Measured properties

[lab-measured] MgEr2Se4 (normal cubic spinel, Fd-3m, 56 atoms per cell, 38 K, neutron powder diffraction): volume of the conventional unit cell = 1521 Å³
[lab-measured] TaP2C16Br4 (P212121, 92 atoms per cell, diffraction): volume of the conventional unit cell = 2283 Å³
[lab-measured] ZrIr (B2, Pm-3m, Z = 1): volume of the conventional unit cell = 36.53 Å³
[lab-measured] Cs2LiInCl6 (R-3m, hexagonal axes, Z = 6, diffraction): volume of the conventional unit cell = 1681 Å³
[lab-measured] C12H8Cl2FeO4S8 (P-1, 70 atoms per cell, 170 K, diffraction): volume of the conventional unit cell = 995.6 Å³
[lab-measured] CuC3N4H5S (P21/c, 56 atoms per cell, 296 K, diffraction): volume of the conventional unit cell = 590 Å³
[lab-measured] FePt3 (Pm-3m, Z = 1, diffraction): volume of the conventional unit cell = 57.69 Å³
[lab-measured] ErCoGa5 (HoCoGa5 type, P4/mmm, 7 atoms per cell): volume of the conventional unit cell = 118.1 Å³